First-principles data

| compound | symmetry | system | method | remark | result | measured |
|---|---|---|---|---|---|---|
| 3R-MoS2 | R3m | - | r2SCAN+rVV10 | - | electrons per atom (filled shells, Mo 4d) 5.1; band centre from the valence band top (filled shells, Mo 4d) -3.73 eV; electrons per atom (filled shells, S 3p) 4.3; band centre from the valence band top (filled shells, S 3p) -3.97 eV | - |
| MgZnO2 (110) surface | I-42d, No. 122 | outermost layer MgZnO2, subsurface MgZnO2, from the bulk band edges | DFT-HSE06 | - | surface electron affinity 3.06 eV | - |
| C29H23OP | Cc, No. 9 | at 0.5 gigapascals | rVV10 | - | lattice constant a 15.47 Å; lattice constant b 9.486 Å; lattice constant c 14.91 Å; density 1.333 g/cm³; mean distance to the nearest neighbour 1.150 Å; shortest distance from O to its first shell of neighbours 1.513 Å | C29H23OP (Cc): a = 15.88, b = 9.954, c = 15.133 Å (single crystal, 273 K, single-crystal X-ray diffraction, on the paper's own axes) |
| filled skutterudite NdOs4P12 | - | - | DFT-r2SCAN | - | colour CIELAB (L*) 71; colour CIELAB (a*) 3; colour CIELAB (b*) 0.00; colour CIELAB (C*) 3 | - |
| Mg2Sn3O8 | C2/m, No. 12 | - | SevenNet-l3i5 (machine-learned potential) | - | shear modulus (Hill average) 46.56 GPa; Young's modulus (Hill average) 122.6 GPa; Poisson's ratio (Hill average) 0.317; longitudinal speed of sound in a polycrystal 5.746 km/s; transverse speed of sound in a polycrystal 2.975 km/s; elastic Debye temperature 422.4 K | - |
| YScO3 | Ibca, No. 73 | p-type carriers | r2SCAN+SOC | - | Seebeck coefficient at 300 K (doping 1e+18 per cm³) 717 μV/K; Seebeck coefficient at 300 K (doping 1e+19 per cm³) 519 μV/K; Seebeck coefficient at 300 K (doping 1e+20 per cm³) 322 μV/K; Seebeck coefficient at 300 K (doping 1e+21 per cm³) 135 μV/K | - |
| TlPbBr3 | Pnma, No. 62 | - | PET-OMAD-S (machine-learned potential) | - | formation energy -0.98 eV per atom | - |
| Ir4Sn3Ge | Pm, No. 6 | - | DFT-r2SCAN | - | resistivity times mean free path along worst axis 21.2 ×10⁻¹⁶ Ω m² | - |
| C32H30O8S2 | P-1, No. 2 | at 1.5 gigapascals | HSE06+D3(BJ) | doubtful: the cell isn't fully relaxed | electron effective mass 3.76 electron masses | - |
| TaW2Mo5 | I4/mmm | - | TM | - | density of states within about 0.4 eV of the Fermi level 0.486 states/eV per atom | - |
| NaCdPSe4 | I-4, No. 82 | - | r2SCAN+rVV10 | - | energy above hull 81 meV/atom; cohesive energy 2.93 eV/atom; density 3.85 g/cm³ | - |
| Ca2Ge3O8 | C2/m, No. 12 | - | DFT-r2SCAN | - | electron mass (along b) 0.32 m_e; electron mass (at 8° from c) 0.41 m_e; electron mass (at 8° from the normal to the bc plane) 0.50 m_e | - |
| GeNbO4 | C2/m | - | r2SCAN+rVV10 | - | formation energy -2.37 eV per atom | - |
| Sc8Ru2Ga | Imm2, No. 44 | 99Ru Mössbauer spectrum | DFT-r2SCAN | - | isomer shift against Ru metal (Ru) 0.16 mm/s; quadrupole coupling (Ru) 0.52 mm/s; field gradient Vzz (Ru) 6.65 ×10²¹ V/m²; field gradient's asymmetry (Ru) 0.50 | - |
| Pd3P2S8 | P-3m1, No. 164 | - | r2SCAN+rVV10 | - | gap slope with pressure -53.4 meV/GPa; calculated gap slope with log volume 1.01 eV; calculated least direct gap slope with log volume 0.33 eV; hydrostatic bulk modulus 18.9 GPa | bulk modulus 17 GPa (powder, synchrotron XRD in a diamond anvil cell) |
| Cs2BeF4 | Pnma, No. 62 | - | DFT-r2SCAN | - | gap slope with pressure 218 meV/GPa; calculated gap slope with log volume -6.20 eV; calculated least direct gap slope with log volume -6.83 eV; hydrostatic bulk modulus 28.4 GPa | - |
| Sc6Co2NiPt3 | I4mm, No. 107 | - | DFT-r2SCAN | - | calculated band gap 0.00 eV | - |
| Ba4PI4Br | C2/m | +1.6% biaxial strain in the (100) plane, other dimensions held | DFT-r2SCAN | - | lowest optical phonon at the zone centre (negative if imaginary) 18.99 cm⁻¹; mean electronic relative permittivity 3.682; long-wavelength refractive index (mean over directions) 1.919 | - |
| CuGeAsTe | R3m, No. 160 | in the unit cell of CuSiAsTe | DFT-HSE06 | - | density of states within about 0.2 eV of the Fermi level 0.164 states/eV per atom; mean Fermi velocity 4.825 10⁵ m/s | - |
| ScPd4Au4 | I4/mmm, No. 139 | - | DFT-r2SCAN | - | reflectance (450 nm) 49 %; reflectance (550 nm) 52 %; reflectance (633 nm) 57 %; reflectance (650 nm) 59 % | - |
| TaTi3 | I4/mmm | - | HISS | - | calculated band gap 0.00 eV | TaTi3 (phase not stated): band gap 0 eV (a metal, no gap) |
| Ca6Pb2NCl | Fm-3m | - | r2SCAN+rVV10 | - | electron density of states mass 0.33 m_e; effective density of conduction states at 300 K 4.8e+18 per cm³; distance to the next conduction band 0.00 eV; hole mass 0.085 m_e; hole density of states mass 0.27 m_e; effective density of valence states at 300 K 3.5e+18 per cm³ | - |
| Tl2ZrW3O12 | C2, No. 5 | - | DFT-r2SCAN | - | electrons per atom (filled shells, Tl 6s) 1.9; band centre from the valence band top (filled shells, Tl 6s) -2.44 eV; electrons per atom (filled shells, Tl 6p) 0.4; band centre from the valence band top (filled shells, Tl 6p) -2.17 eV; electrons per atom (filled shells, Zr 4d) 1.7; band centre from the valence band top (filled shells, Zr 4d) -2.92 eV | - |
| Zr2Ti2N3 | C2/m | - | DFT-r2SCAN | - | bulk modulus 220 GPa | - |